Be$_2$Mn$_2$Al$_3$Rh$_5$Se$_{16}$ [P2/m], (110)-oriented surface; r2SCAN (remark: may be polar); specific surface energy: 0.66 J/m²
SrCa$_2$Cu$_6$ [P6/mmm]; r2SCAN; calculated band gap E$_g$: 0.00 eV
sodium zinc orthophosphate [P2$_1$/c]; r2SCAN; heat capacity per unit mass at constant volume and 298 K: 0.664 J/g·K
Sn2ZrS4Se2 [P3m1]; HSE12; calculated lowest direct band-gap energy E$_{dir}$: 2.295 eV
SrIn$_2$I$_8$ [C2/m]; r2SCAN+rVV10; E$_{hull}$: 33 meV/atom; atomisation energy per atom: 2.66 eV/atom; D$_{calc}$: 4.46 g/cc; formation enthalpy with spin-orbit coupling: -0.932 eV/atom
Lu$_5$ScBi$_3$Te$_3$ [Cm]; PBEsol; ΔH$_f$: -0.96 eV/atom
aluminium molybdate [Pbcn], nitrogen at the oxygen position, Wyckoff 8d, x = 0.02, y = 0.18, z = 0.42; r2SCAN with HSE06 band edges; trap level E$_t$ − E$_v$ (+3/+2): 0.24 eV; trap depth E$_c$ − E$_t$ (+3/+2): 5.05 eV; trap level E$_t$ − E$_v$ (0/−1): 2.46 eV; trap depth E$_c$ − E$_t$ (0/−1): 2.82 eV
Fe2Rh9Cu [P4/mmm]; r2SCAN; mean Bader basin volume V$_{Bader}$ of Fe: 9.8 Å^3; mean Bader basin volume V$_{Bader}$ of Rh: 14.6 Å^3; mean Bader basin volume V$_{Bader}$ of Cu: 10.4 Å^3
Pt$_5$Ag [P4/mmm]; r2SCAN; magnetization M: 0.12 μB per atom
Pt3Cu [I4/mmm], on the lattice of Co3Cu; r2SCAN; lowest q = 0 optical phonon frequency ν$_{opt}$ (minus sign if imaginary): 169.6 cm^-1
π-gadolinium orthoborate [C2/c]; r2SCAN; modulus of elasticity in shear: 95.2 GPa; elastic modulus: 241 GPa; Poisson's ratio ν: 0.27; D$_{calc}$: 6.34 g/cc; bulk modulus: 169 GPa; universal anisotropy index A^U: 0.17 [lab value: GdBO3 (monoclinic pseudo-vaterite, C2/c): bulk modulus 170 GPa (nanostructure, 300 K, synchrotron powder XRD in diamond anvil cell)]
TiSi5C6 [P3m1]; PBEsol; lowest q = 0 optical phonon frequency ν$_{opt}$ (minus sign if imaginary): 77.39 cm^-1